Computed values

* K3P(10-11) covered by CaTiSiO5(100): r2SCAN+rVV10 separation work 0.63 J m⁻², minimum atom–atom distance between film and substrate 2.53 Å, interface dipole 2.09 eV
* B3 beryllium selenide, external pressure of 20 GPa: SOGGA11 (remark: without LO-TO splitting) ω_max(Γ) 637 cm^-1 [observed: BeSe (F-43m): highest zone-centre phonon = 501 cm⁻¹ (film, Raman scattering)]
* Ca2SnTe3 (space group Immm): r2SCAN+rVV10 square root of the a-axis mean-square displacement of Te at 298 K 0.101 Å, root-mean-square displacement of tellurium atoms along b at 298 K 0.110 Å, square root of the c-axis mean-square displacement (MSD) of Te at 298 K 0.102 Å
* ZrFe6Al6 (space group Immm): r2SCAN Drude plasma frequency 3.01 eV, root mean square (RMS) electron velocity on the Fermi surface 3.28 ×10⁵ m/s, λ × ρ_0 19.9 ×10⁻¹⁶ Ω m², minimum plasma energy ħω_p 2.27 eV, ω_p,max 4.04 eV, ρλ product along the best axis 11.9 ×10⁻¹⁶ Ω m²